{"formula": "Ca8CuZn2", "sg": "C2/m", "xc": "r2SCAN", "logarithmic volume derivative of the magnetic moment": 0.72, "bulk modulus (K) [GPa]": 23.9}
{"formula": "Ca2IrZn3Ge4", "sg": "P-4m2", "xc": "r2SCAN", "reflection dip wavelength λ_dip [nm]": 530, "reflectance at the dip minimum [%]": 48}
{"formula": "PtCuGa4", "sg": "P4/mmm", "xc": "r2SCAN", "mean atomic volume [A^3/atom]": 16.7}
{"formula": "Cr (110)/LiCl (110)", "xc": "r2SCAN+rVV10 with HSE06 band edges", "electron barrier height [eV]": 2.85}
{"formula": "RhPtGaAl", "sg": "P4mm", "xc": "r2SCAN", "CIELAB lightness L*": 73, "redness (a*)": 7, "CIELAB b* (+ yellow, − blue)": 7, "chroma C*": 10}
{"formula": "BaSrAuI", "sg": "R3m", "xc": "r2SCAN+rVV10", "density of states at the Fermi level with spin-orbit coupling [per eV per atom]": 0.04}
{"formula": "orthorhombic CaPtO3 (010) with a hexagonal Mg (0001) overlayer, coincidence cell 2", "xc": "r2SCAN+rVV10", "minimum atom–atom distance between film and substrate [Å]": 1.94, "dipole potential step across the interface [eV]": -2.61}
{"formula": "La2CuZn4Al3", "sg": "P-4m2", "xc": "r2SCAN", "unscreened Drude plasma frequency ħω_p [eV]": 4.48, "minimum unscreened plasma energy over polarizations [eV]": 4.25, "energy of the lowest plasmon mode [eV]": 12.97, "solar energy absorption of an opaque layer [%]": 40, "VLT (10 nm film) [%]": 23, "bandwidth of hyperbolic dispersion [eV]": 0.00}
{"formula": "Y6SnSe5", "sg": "C2/m", "xc": "HSE06", "calculated E_g [eV]": 0.00}
{"formula": "LiTl2ScCl6", "sg": "Fm-3m", "xc": "r2SCAN+rVV10", "calculated minimum direct band gap [eV]": 4.19, "calculated energy gap including spin-orbit interaction [eV]": 4.13}
{"formula": "TaSbS4", "sg": "P2/m", "xc": "r2SCAN+rVV10", "interband part of Im ε(ω) at a photon energy of 0.5 eV": 7.4, "interband part of Im ε(ω) at a photon energy of 0.75 eV": 7.3, "interband part of Im ε(ω) at a photon energy of 1 eV": 8.6, "interband part of Im ε(ω) at a photon energy of 1.25 eV": 12, "interband part of Im ε(ω) at a photon energy of 1.5 eV": 22, "interband part of Im ε(ω) at a photon energy of 2 eV": 6.0}
{"formula": "Sr2PdIn3", "sg": "P63/mmc", "xc": "r2SCAN", "product of resistivity and electron mean free path along the least favourable axis [×10⁻¹⁶ Ω m²]": 24.5}
{"formula": "CrPt2Ag", "sg": "P4/mmm", "xc": "LDA", "net magnetization [μ_B/atom]": 0.00}
{"formula": "Sc2SbTe", "sg": "R-3m", "xc": "r2SCAN+rVV10", "abs(C_Q) for Sb [MHz]": 5.83, "highest-frequency Sb NQR line [MHz]": 1.75, "V_zz at the Te nucleus [×10²¹ V/m²]": -0.15, "tellurium electric field gradient (EFG) asymmetry parameter": 0.00}
{"formula": "ThRuGa2", "sg": "P21/m", "xc": "r2SCAN", "V_zz at the Th nucleus [×10²¹ V/m²]": 18.2, "thorium electric field gradient (EFG) asymmetry parameter": 0.24, "abs(C_Q) for Th [MHz]": 1370, "highest-frequency Th NQR line [MHz]": 406, "V_zz at the Ru nucleus [×10²¹ V/m²]": 17.6, "ruthenium electric field gradient (EFG) asymmetry parameter": 0.10}
{"formula": "BaCaCr2O8", "sg": "P-3m1", "case": "holes", "xc": "r2SCAN + spin-orbit coupling", "(S²σ/τ)_max at room temperature [×10¹⁰ W/(m K² s)]": 11, "(S²σ/τ)_max at T = 600 K [×10¹⁰ W/(m K² s)]": 21, "(S²σ/τ)_max at T = 900 K [×10¹⁰ W/(m K² s)]": 25}
{"formula": "CoFe2F8", "sg": "I-42m", "xc": "r2SCAN+U", "ΔE_hull [meV/atom]": 68, "theoretical density [g cm⁻³]": 4.40}
{"formula": "BaLaAgTe2Se", "sg": "Cmcm", "xc": "r2SCAN+rVV10", "phonon cutoff frequency [cm-1]": 179, "highest Γ-point LO phonon wavenumber [cm-1]": 179, "first moment of the normalized phonon density of states [cm-1]": 97, "Debye temperature from the mean lattice vibrational frequency [K]": 187, "width of the widest forbidden frequency range between phonon bands [cm-1]": 0, "ZPVE [meV/atom]": 18.1}
{"formula": "Au2BiSb2", "sg": "R-3m", "xc": "r2SCAN+rVV10", "E_f [eV per atom]": 0.02}
{"formula": "rhombohedral CaPdF6 (01-12)/tetragonal CuGaS2 (101) heterostructure", "xc": "r2SCAN+rVV10 with HSE06 band edges", "valence band offset ΔE_v (positive if lower in the substrate) [eV]": -3.02, "conduction band offset ΔE_c (positive if lower in the substrate) [eV]": -0.770}
{"formula": "SrNiMn2", "sg": "R3m", "xc": "PBEsol", "remark": "not the ground state", "minimum optical phonon frequency ω_min at the Γ point (imaginary modes negative) [cm-1]": 77.12}
{"formula": "Ta5Ga2C3", "sg": "R-3m", "xc": "r2SCAN", "volume-normalized absorption cross section of a small nanosphere in water (400–700 nm) [μm²/μm³]": 11, "volume-normalized absorption cross section of a small nanosphere in water (700–1350 nm) [μm²/μm³]": 4.0}
{"formula": "W2MoGe6", "sg": "C222", "xc": "r2SCAN", "isotropic shear modulus μ (Hill approximation) [GPa]": 111.9, "VRH Young's modulus [GPa]": 279.0, "ν (Hill average)": 0.247, "longitudinal sound speed in the polycrystalline material [km s⁻¹]": 5.496, "polycrystalline transverse sound velocity [km s⁻¹]": 3.186, "Debye temperature Θ_D from the average sound velocity [K]": 426.3}
{"formula": "AgInGeS4", "sg": "I-4", "case": "for T = 600 K", "xc": "r2SCAN+rVV10", "phonon thermal conductivity in the a direction inside one 100 nm grain [W/m·K]": 0.67, "intragrain lattice thermal conductivity along b for a grain size of 100 nm [W/m·K]": 0.67, "single-grain lattice thermal conductivity κ_l (c axis, 100 nm grain) [W/m·K]": 0.76}
{"formula": "SrAlOsO6", "sg": "P312", "xc": "r2SCAN", "separation of the two highest valence bands in the VBM spin channel [eV]": 1.67}
{"formula": "LaPd3O4", "sg": "Pm-3n", "xc": "r2SCAN", "shear modulus G [GPa]": 45, "E [GPa]": 126}
{"formula": "Ti4GaAl5", "sg": "P4/m", "xc": "r2SCAN", "g(E_F) [per eV per atom]": 0.56}
{"formula": "K2Ni2Mo3O12", "sg": "P21/c", "xc": "r2SCAN+U", "shortest Mo–O distance [Å]": 1.71, "shortest Ni–O distance [Å]": 2.01, "shortest K–O distance [Å]": 2.62}
{"formula": "double perovskite Ba2EuSbO6", "lab value": "volume = 15.29 Å³/atom (diffraction)", "xc": "HSE06", "mean atomic volume [A^3/atom]": 15.3}
{"formula": "GdTaSi", "sg": "P4/nmm", "xc": "r2SCAN", "g(E_F) [per eV per atom]": 0.25}
{"formula": "PbHfO3", "sg": "R-3", "case": "(11-20) surface, 11.3 Å film", "lab value": "bulk PbHfO3 (perovskite, Pbam): band gap = 3.4 eV (optical measurement)", "xc": "vdW-DF2", "calculated smallest direct gap [eV]": 3.330}
{"formula": "Ag2Cu7", "sg": "C2/m", "xc": "r2SCAN", "cell parameter a [Å]": 10.77, "cell length b [Å]": 2.664, "unit cell dimension c [Å]": 8.322}